{"compound": "Dy2Co2Al", "space_group": "Immm", "method": "r2SCAN", "V/N [Å^3/atom]": 18.5}
{"compound": "NiCu₂Co₂", "space_group": "P1, no. 1", "method": "MACE-MPA-0 (machine-learned potential)", "V/N [Å^3/atom]": 11.3}
{"compound": "InS (indium(II) sulfide)", "space_group": "P4₁2₁2, no. 92", "method": "MACE-MPA-0 (machine-learned potential)", "V/N [Å^3/atom]": 33.4, "experiment": "InS (Pnnm): volume = 23.29 Å³/atom (diffraction)"}
{"compound": "ordered AgTe₁.₅S₀.₅", "space_group": "Cc, no. 9", "method": "r2SCAN+rVV10", "V/N [Å^3/atom]": 26.1}